DFT results

formula  space group  system  method  remark  volume per atom [Å³/atom]  experimental value
BaHfSe3  Pnma  -  r2SCAN+rVV10  -  27  -
Cd4SSe2Te  Amm2  -  PET-OMAD-S (machine-learned potential)  -  29  -
MnCoSi  Pnma  -  GGA-PBEsol  -  11  volume = 12.27 Å³/atom (diffraction)
Bi4AlGaCs4  Pnma  -  r²SCAN  -  46  -
TaNbRu2Cu4  Pmm2  -2% uniaxial strain along [001]  PET-OMAD-S (machine-learned potential)  -  13  -
SnRhAcO6  P-31c  -  r²SCAN  -  15  -
Pt4SiGe3  Pm  +2% biaxial strain in the (100) plane  GGA-PBEsol  -  16  -
Zr2PTe  R3m  -  r²SCAN  -  22  -
Fe2Mg2Se5  P2/c  -  r2SCAN+rVV10  -  22  -
FeLuCsO3  Cmcm  -  r2SCAN+U  -  18  -
WVNb  P-3m1  -  GGA-PBEsol  -  15  -
W2Si3As3SeS3  P-6  -  r2SCAN+D4  -  22  -
Sr2Te3  P-1  -  HSE  -  38  -
InAu2Ti2  P4/mbm  -  r²SCAN  -  18  -
Fe4P5O13  P-1  -  r²SCAN  not the ground state  13  -
Pb3S2Se  I4/mmm  -  HSE  -  28  -